Computed values

LuAlF₆ (lutetium aluminum fluoride) (R-3) by r2SCAN → electronic permittivity 1.98, lowest optical vibration at Γ 84 cm⁻¹, highest vibration at Γ, with the longitudinal shift 714 cm⁻¹
cubic BaF2 (Fm-3m) by HSE06 → theoretical band gap 8.91 eV [measured: band gap 10.6 eV]
Tl₂SrCl₄ (thallium strontium chloride) (I4/mmm) by r2SCAN → formation energy -1.87 eV per atom
C40 tantalum digermanide, (0001) slab, thickness t = 6.8 Å by PBE → surface energy 1.78 J/m²
Mg₂PtO₄ (magnesium platinum oxide) (Imma) by r2SCAN+rVV10 → formation energy -2.03 eV per atom
ordered Cd₀.₅Mg₀.₅Cl₂ (C2/m) by BLYP+D3 → formation energy -1.93 eV per atom
W-Mo compound W₂Mo (P-3m1) by MACE-MPA-0 (machine-learned potential) → volume 15.9 Å³ per atom
ordered KMg₀.₅Cd₀.₅P (Ibam) by r2SCAN+rVV10 → formation energy -0.65 eV per atom
InRhV₂O₈ (indium rhodium vanadium oxide) (Pmma), nitrogen replacing oxygen (N_{O}) by r2SCAN → room-temperature width of the acceptor's emission band 0.41 eV, defect's Huang-Rhys factor 5.1
Cs2InSbCl6 (Fm-3m) by r2SCAN with spin-orbit coupling → spin splitting at the valence edge in r2SCAN 0.000 meV, Rashba coefficient of the valence edge in r2SCAN 0.00 eV Å, spin splitting at the conduction edge in r2SCAN 0.000 meV, Rashba coefficient of the conduction edge in r2SCAN 0.00 eV Å, valley splitting of the valence edge in r2SCAN 0.000 meV
Bi₂Se₃ (bismuth triselenide) (R-3c) by r2SCAN → net magnetic moment 0.00 μB per atom
Cs₃VO₄ (caesium orthovanadate) (Imm2) by HSE06 → theoretical least direct gap 5.23 eV
BaRhSi (barium rhodium silicide) (Pnma) by r2SCAN → net magnetic moment 0.00 μB per atom
ZnS (zinc(II) sulfide) (P6₃mc), +1% biaxial strain parallel to (0001) by PBEsol → hole mass (harmonic mean over directions) 0.360 m_e, energy relative to the unstrained cell 1.617 meV/atom, mean in-plane stress, positive in tension 1.550 GPa [measured: unstrained ZnS (phase not stated): hole mass 0.57 m_e (average weighted mass)]
HfVO₄ (hafnium vanadium oxide) (Pmc2₁) by PBE → formation energy -2.88 eV per atom
KPdTe (P4/nmm) by r2SCAN+rVV10 → formation energy -0.64 eV per atom
Mn2Be4As2Te3 (I-4m2) by HSE06 → theoretical least direct gap 1.07 eV
zinc-blende CdTe (F-43m), -2% uniaxial strain along [111] by PBEsol → volume 33.9 Å³ per atom [measured: unstrained CdTe (F-43m): volume 34.01 Å³/atom (diffraction)]
Hf-In compound Hf₂In₅ (P4/mbm) by r2SCAN+rVV10 → density 9.65 g/cm³, energy above competing phases -41 meV/atom, cohesive energy 4.06 eV/atom, states at Fermi level 0.46 per eV per atom
CuAu I by r2SCAN → formation energy -0.05 eV per atom [measured: formation enthalpy -18 kJ/mol (at 320 K, by liquid tin solution calorimetry)]
Ga2TeSe (P3m1), sheet, 2 layers by PBE+D3(BJ) → cleavage energy 0.34 J/m²
HfVWC₂ (hafnium vanadium tungsten carbide) (R3m) by r2SCAN → density of states within about 0.2 eV of the Fermi level 0.296 states/eV per atom
BP (dopant: Ge, doping density: 10^18.5/cm³, growth: 1100 °C at anion share 0.3) by VASP (PBEsol) → log10 of the holes per cm³ 18.16, log10 of the compensating charge per cm³ 15.27, supersaturation 0.261 eV
Na4CuF5 (R-3m) by r2SCAN+rVV10 → density 3.30 g/cm³, energy above competing phases 47 meV/atom, cohesive energy 3.94 eV/atom
SrSnO₃ (strontium tin oxide) (R-3) by r2SCANh → formation energy -2.41 eV per atom
Cs2(N3)Cl (I4/mmm) by a fit to the RPA's screening (on r2SCAN's bands) → inverse range of the screening 1.25 Å⁻¹
H1 Rh1 Sc1 Si1 (Pnma) by r2SCAN → theoretical band gap 0.00 eV
Ca-Cu-Zn compound Ca₂CuZn (Pmma) by r2SCAN+rVV10 → highest plasma frequency of any direction 5.05 eV, difference between the highest and the lowest plasma frequency 1.65 eV
KNaS (potassium sodium sulfide) (Pnma) by r2SCAN → volume 24.9 Å³ per atom
La-Cu compound LaCu₂ (P6/mmm), under an applied pressure of 2.5 GPa by r2SCAN → lowest optical phonon at the zone centre (negative if imaginary) 125.6 cm⁻¹, resistivity from phonons at 300 K (in the basal plane) 16.58 μΩ cm, resistivity from phonons at 300 K (along c) 27.56 μΩ cm, electron-phonon coupling constant λ 0.466, electrons' mean free path at 300 K 6.153 nm
F3 Mg3 N1 (Pm-3m), +2.4% biaxial strain parallel to (111) by HSE06@PBE → theoretical smallest direct gap 4.845 eV
Ba6NiZn3 (C2/m) by r2SCAN → net magnetic moment 0.05 μB per atom